Simulation summary

Within DFT-r2SCAN, MoTiN₂ in R3̄m, No. 166 is found to have a formation energy from the elements of -1.08 eV/atom. Within r2SCAN+rVV10, EuCsSiS₄ in P2₁2₁2₁, No. 19 is found to have a formation energy from the elements of -1.53 eV/atom. Within DFT (LDA), Pt₂PuSi₂ in P4/nmm, No. 129 (remark: not the ground state; doubtful: it includes the strain energy of another functional's geometry) is found to have a formation energy from the elements of -0.94 eV/atom. AuCO3 in R-3c was studied in DFT-r2SCAN, where its formation energy from the elements equals -0.65 eV/atom. Within r2SCAN+U, Fe₂₂Ca₂O₃₃ in P1, No. 1 is found to have a formation energy from the elements of -1.78 eV/atom. Within DFT-r2SCAN, Ga3Al in Cmmm is found to have a formation energy from the elements of 0.13 eV/atom. Within r2SCAN+rVV10, In₂CdBr₂Cl₂ in C2/m, No. 12 is found to have a formation energy from the elements of -1.00 eV/atom. beta-diniobium nitride was studied in SCAN+rVV10, where its formation energy from the elements equals -1.11 eV/atom. As measured, it has a formation enthalpy of -255.6 kJ/mol (298.15 K, combustion bomb calorimetry). Within DFT-r2SCAN, In3AlP2Sb2 in Amm2 is found to have a formation energy from the elements of -0.29 eV/atom. Within DFT (LDA), VW₂Se₄Te₂ in P3m1, No. 156 (remark: doubtful: it includes the strain energy of another functional's geometry) is found to have a formation energy from the elements of -0.46 eV/atom. Within vdW-DF-cx, Zr2PtPd in Cmmm (remark: doubtful: it includes the strain energy of another functional's geometry) is found to have a formation energy from the elements of -0.79 eV/atom. LaTaON2 in P1 was studied in DFT-r2SCAN, where its formation energy from the elements equals -2.25 eV/atom. Within MACE-MPA-0 (machine-learned potential), GeSi₄C in P3m1, No. 156 (remark: doubtful: it includes the strain energy of another functional's geometry) is found to have a formation energy from the elements of 0.37 eV/atom. Within DFT-r2SCAN, ZrTiSi2Se2 in P4mm is found to have a formation energy from the elements of -1.06 eV/atom. In₂Co₃B₂ in Cmmm, No. 65 was studied in r2SCAN+rVV10 (remark: doubtful: it includes the strain energy of another functional's geometry), where its formation energy from the elements equals 0.04 eV/atom. Within MS2, PtCs₂H₄ in I4/mmm, No. 139 is found to have a formation energy from the elements of -0.40 eV/atom. Within BEEF-vdW, Mo₂VSe₆ in P3̄1m, No. 162 is found to have a formation energy from the elements of -0.49 eV/atom. Within DFT-r2SCAN, AlZnBa₂F₉ in Pnma, No. 62 is found to have a formation energy from the elements of -3.77 eV/atom. Within SCAN+rVV10, Pt₃STe₅ in R3, No. 146 is found to have a formation energy from the elements of -0.51 eV/atom. Ti3Pt2NiSi3 in Cc was studied in DFT-HSE06, where its formation energy from the elements equals -1.00 eV/atom. L12 Pt₃Ti in Pm3̄m, No. 221 was studied in DFT-r2SCAN, where its formation energy from the elements equals -0.92 eV/atom. U₂AcK₃Te₆ in C2/m, No. 12 was studied in r2SCAN+rVV10, where its formation energy from the elements equals -1.42 eV/atom. Within r2SCAN+rVV10, VCs₂TeSe₂ in C2/m, No. 12 is found to have a formation energy from the elements of -1.17 eV/atom. Within DFT-HSE06, ordered In₀.₈Ga₀.₂P in I4̄, No. 82 is found to have a formation energy from the elements of -0.37 eV/atom. Within BEEF-vdW, AgAl₂BaGe in I4mm, No. 107 (remark: doubtful: it includes the strain energy of another functional's geometry) is found to have a formation energy from the elements of -0.32 eV/atom. Within DFT-r2SCAN, β-barium hexafluorozirconate is found to have a formation energy from the elements of -4.16 eV/atom. Within DFT-PBEsol, InAsS4 in I-4 is found to have a formation energy from the elements of -0.21 eV/atom. Within r2SCAN+D3(BJ)-ATM, Sc5SeTe4 in R-3m is found to have a formation energy from the elements of -1.42 eV/atom. SnBeAg₂Se₄ in I4̄, No. 82 was studied in r2SCAN+rVV10, where its formation energy from the elements equals -0.43 eV/atom. CeCaLi₂Cl₈ in P1̄, No. 2 was studied in r2SCAN+rVV10, where its formation energy from the elements equals -2.32 eV/atom. AlLaSe₂ in Cm, No. 8 was studied in DFT-PBEsol, where its formation energy from the elements equals -1.39 eV/atom. Within DFT-r2SCAN, CrFe5Al6 in Cmmm is found to have a formation energy from the elements of -0.21 eV/atom.